AuDyGe (#186)
functional: r²SCAN
E$_{form}$: -0.93 eV per atom

CaScTe$_{2}$ (#166)
functional: r2SCAN+rVV10
average Bader charge of Ca: 1.41 e
average Bader charge of Sc: 1.56 e
average Bader charge of Te: -1.49 e

BeCd$_{2}$MgSSe$_{3}$ (#6)
functional: B3PW91
computed electronic band gap: 2.45 eV

P-4m2 AlInAs$_{2}$(001) [zincblende (100)]/C2/m Ga$_{2}$O$_{3}$(100) stack
functional: r2SCAN+rVV10 with HSE06 band edges
valence band step from Ga$_{2}$O$_{3}$ to AlInAs$_{2}$: 3.27 eV
conduction band step from Ga$_{2}$O$_{3}$ to AlInAs$_{2}$: 0.504 eV

SeSiY$_{2}$ (#141), (100) surface plane, terminated by SeSiY2 over SeSiY2
functional: r²SCAN
direction-averaged surface stress (tensile positive): 1.3 N/m

amorphous Hf0.6Ta0.4O1.6N0.4 on 4H-SiC
functional: r2SCAN with hybrid band edges
remark: a learned potential made the glass; this method failed a lab check: barrier for electrons
conduction band step from 4H-SiC to Hf$_{0.6}$Ta$_{0.4}$O$_{1.6}$N$_{0.4}$: -0.0910 eV

K$_{2}$Zr(C$_{2}$O$_{4}$)$_{3}$·2H$_{2}$O (#15)
functional: r2SCAN+rVV10
per-atom electron population of the occupied K(3p) states: 6.0
centre of gravity of the occupied K 3p states with respect to the top of the valence band: -10.53 eV
per-atom electron population of the occupied Zr(4d) states: 1.7
centre of gravity of the occupied Zr 4d states with respect to the top of the valence band: -4.44 eV
per-atom electron population of the occupied H(1s) states: 0.4
centre of gravity of the occupied H 1s states with respect to the top of the valence band: -6.31 eV

cubic antiperovskite Ca$_{3}$GeO, germanium monovacancy
functional: DD-RSH-CAM
remark: further charges may be stable
(+2/+1) charge transition level above the VBM: 0.34 eV
(+2/+1) charge transition level below the CBM: 0.00 eV
(+1/0) charge transition level above the VBM: 0.34 eV
donor ionization energy (+1/0): 0.00 eV

AgZnCr4S8 (F-43m)
functional: r²SCAN
E$_{form}$: -0.92 eV per atom

CuIrPdS$_{4}$ (#74)
functional: r²SCAN
imaginary part of the interband dielectric function at 3 eV: 12
imaginary part of the interband dielectric function at 5 eV: 6.3

F$_{8}$Ge$_{2}$V (#2)
functional: r2SCAN+U+rVV10
average Bader charge of Ge: 1.56 e
average Bader charge of V: 2.43 e
average Bader charge of F: -0.69 e

BaPd$_{3}$Sn (#74), recoil-free γ-ray resonance absorption by tin-119
functional: r²SCAN
δ$_{IS}$ (Sn, rel. to CaSnO$_{3}$ or SnO$_{2}$): 1.71 mm/s
ΔE$_{Q}$(Sn): 1.52 mm/s
principal EFG component V$_{zz}$ at the Sn site: -18.3 ×10²¹ V/m²
quadrupole asymmetry parameter for tin: 0.20

Ni$_{2}$Si contact to SiGe(001)
functional: r2SCAN with HSE06 band edges
Schottky barrier to the conduction band: 0.745 eV
Schottky barrier to the valence band: 0.289 eV

CaGe (#63)
functional: r²SCAN
remark: metallic, and in good metals electrons carry most of the heat
ratio of bulk modulus to shear modulus: 1.32
longitudinal elastic wave velocity (v$_{l}$): 5.18 km/s
S-wave velocity V$_{S}$: 3.18 km/s
mean sound speed: 3.51 km/s
Debye temperature T$_{D}$: 359 K
κ$_{min}$: 0.76 W/mK

C36 MgNi2 (P63/mmc)
functional: r²SCAN
real part of the relative permittivity at 633 nm: -11
imaginary part of the dielectric constant at a wavelength of 633 nm: 18

F$_{6}$SnZn (#148), substitutional oxygen impurity at the fluorine site, at the defect's most favorable μ limit
functional: r2SCAN with HSE06 band edges
formation energy (charge 0, Fermi level at VBM): 1.96 eV
formation energy (charge -1, Fermi level at VBM): 5.97 eV

LuVF7 (P21/m)
functional: r2SCAN+U
computed electronic band gap: 1.65 eV

CuFeSe$_{2}$ (#111)
functional: r2SCAN and PBEsol+U
second-order elastic constant C$_{11}$: 72.1 GPa
second-order elastic constant C$_{12}$: 28.7 GPa
second-order elastic constant C$_{13}$: 27.1 GPa
second-order elastic constant C$_{33}$: 55.3 GPa
second-order elastic constant C$_{44}$: 21.4 GPa
second-order elastic constant C$_{66}$: 24.8 GPa

HfIn$_{2}$Rh$_{2}$Ru (#65)
functional: r²SCAN
net magnetic moment μ: 0.00 μB per atom

WC-type BRu, (11-20) surface plane, t$_{film}$ = 5.7 Å
functional: HSE06
computed electronic band gap: 0.00 eV

AsLaO$_{2}$Ti (#63), hole transport
functional: HSE06 + SOC
maximum power factor divided by relaxation time at 300 K: 6.9 ×10¹⁰ W/(m K² s)
maximum power factor divided by relaxation time at 600 K: 15 ×10¹⁰ W/(m K² s)
maximum power factor divided by relaxation time at 900 K: 16 ×10¹⁰ W/(m K² s)

weberite-type NbNd3O7 (Pnma)
functional: r²SCAN
hole mass parallel to the c-axis: 1.6 m₀
hole effective mass along b: 2.2 m₀
m*$_{h}$,a: 8.7 m₀

F$_{7}$Tl$_{4}$W (#12)
functional: r2SCAN+U shifted to the HSE06 gap
refractive index (589 nm, 5° from c): 2.00
n$_{b}$(589 nm): 2.05
refractive index nearly perpendicular to (100) at a wavelength of 589 nm: 2.13

LaGa0.75In0.25O3/K0.5Ag0.5NbO3 on K0.5Ag0.5NbO3(001)
functional: a dielectric-dependent hybrid + SOC
valence band step from K$_{0.5}$Ag$_{0.5}$NbO$_{3}$ to LaGa$_{0.75}$In$_{0.25}$O$_{3}$: -0.426 eV
computed band gap of LaGa$_{0.75}$In$_{0.25}$O$_{3}$: 5.510 eV
computed band gap of K$_{0.5}$Ag$_{0.5}$NbO$_{3}$: 2.731 eV

Br$_{2}$I$_{2}$MnTl$_{2}$ (#12)
functional: r2SCAN+U+rVV10
hole effective mass along b: 0.68 m₀
effective mass of holes at 8° to the ab-plane normal: 0.76 m₀
valence-band hole effective mass at an angle of 8° to a: 0.94 m₀

ordered Mg$_{0.5}$Zn$_{0.5}$Rh$_{3}$ (#12)
functional: r²SCAN
unscreened free-carrier plasma energy ħω_p: 4.18 eV
minimum unscreened ħω_p over polarizations: 3.24 eV
position of the lowest plasmon resonance: 22.78 eV
LSPR quality factor −ε′/ε″ (λ = 633 nm): 0.35
fraction of incident sunlight absorbed by an opaque specimen: 30 %
fraction of daylight transmitted by a 10-nm-thick film: 12 %

C8H6BrNS2 (P21)
functional: r2SCAN+rVV10
energy spacing of the two uppermost valence bands: 0.01 eV

Pd3CrTe8 (C2/m)
functional: r2SCAN+rVV10
per-atom electron population of the occupied Pd(4d) states: 9.1
occupied Pd 4d band center relative to the Fermi level: -3.82 eV
per-atom electron population of the occupied Cr(3d) states: 4.9
occupied Cr 3d band center relative to the Fermi level: -2.15 eV
per-atom electron population of the occupied Te(5s) states: 1.9
occupied Te 5s band center relative to the Fermi level: -11.55 eV

La2NiIr4Si3 (P-4m2)
functional: r²SCAN
E$_{form}$: -0.95 eV per atom

monoclinic HfO2 (P21/c), Sn on Hf's site next to a vacancy of O
functional: r²SCAN
(+2/0) charge transition level above the VBM: 2.24 eV
acceptor ionization energy (0/−1): 3.93 eV
(−1/−2) charge transition level above the VBM: 4.34 eV

Ba$_{3}$Nb$_{2}$O$_{9}$Zn (#164), substitutional fluorine impurity at the oxygen site, 6i site at (0.17, 0.83, 0.68)
functional: HSE06
remark: further charges may be stable
(+1/0) charge transition level above the VBM: 4.04 eV
donor ionization energy (+1/0): 0.31 eV

Heusler Co2MnGa (Fm-3m), +2% biaxial strain in the (111) plane
functional: N12
net magnetic moment μ: 1.02 μB per atom
experiment: unstrained Co2MnGa (L21 full Heusler (Cu2MnAl type), Fm-3m): saturation moment per atom = 1.012 μB (magnetometry)